| crystal | symmetry | system | functional | remark | result | expt. |
|---|---|---|---|---|---|---|
| Ga2Al5P4As3 | R3m | +1.5% biaxial strain in the (10-10) plane | r2SCAN | - | effective mass of electrons 0.36 m0 | - |
| Zr0.9Al0.1O1.95 glass | - | - | r2SCAN+rVV10 | a learned potential made the glass; this method failed its lab check; its conductivities tend to be low | AF thermal conductivity at 600 K 1.21 W/mK | - |
| P63/mmc Ti(0001) on P63/mmc MoSe2(0001) | - | - | r2SCAN+rVV10 | this method failed a lab check: work of separation | work of separation (WoS) 1.77 J/m² | - |
| Sc6TeSe | Amm2 | - | PET-OMAD-S (machine-learned potential) | - | average volume per atom 21.6 A^3/atom | - |
| IrRhHf2 | Cmcm, #63 | - | r2SCAN | - | mean atoms-in-molecules (AIM) charge on Hf 1.74 e; mean atoms-in-molecules (AIM) charge on Rh -1.36 e; mean atoms-in-molecules (AIM) charge on Ir -2.12 e | - |
| SrZrSi2O7 | P21/c | - | r2SCAN+rVV10 | - | formation energy per atom -3.39 eV atom⁻¹ | - |
| GaEr3S6 | Cmc21, #36 | - | r2SCAN | signs depend on the cell's orientation | piezoelectric stress coefficient e15 0.07 C/m²; piezoelectric stress coefficient e24 -0.01 C/m²; piezoelectric stress coefficient e31 -0.09 C/m²; piezoelectric stress coefficient e32 -0.20 C/m²; piezoelectric stress coefficient e33 0.14 C/m² | - |
| zinc-blende magnesium monosulfide | - | - | r2SCAN+rVV10 | - | average volume per atom 22.5 A^3/atom | MgS (Fm-3m): volume = 17.61 Å³/atom (diffraction) |
| Sn11Ca7Li5 | Cmcm, #63 | - | r2SCAN | - | imaginary part of the interband dielectric function at 0.5 eV 12; imaginary part of the interband dielectric function at 0.75 eV 9.4; imaginary part of the interband dielectric function at 1 eV 11; imaginary part of the interband dielectric function at 1.25 eV 14; imaginary part of the interband dielectric function at 1.5 eV 14; imaginary part of the interband dielectric function at 2 eV 18 | - |
| CoAg2TlF8 | P2/m, #10 | - | r2SCAN+U | - | 6s-projected electron count per Tl site in the occupied bands 0.7; occupied Tl 6s band center relative to the valence band maximum -6.65 eV; 6p-projected electron count per Tl site in the occupied bands 0.5; occupied Tl 6p band center relative to the valence band maximum -4.71 eV; 4d-projected electron count per Ag site in the occupied bands 9.9; occupied Ag 4d band center relative to the valence band maximum -0.81 eV | - |
| I4/mmm Na4OI2(001) on Pm-3m BaSnO3(100) | - | - | r2SCAN+rVV10 | - | work of separation (WoS) 0.403 J/m²; shortest nearest-neighbor distance across the interface 2.46 angstrom; interface dipole potential step ΔV 0.108 eV | - |
| PdAl6Ge2 | P-62m | - | HISS | - | density of states within about 0.2 eV of the Fermi energy 0.245 states/eV per atom | - |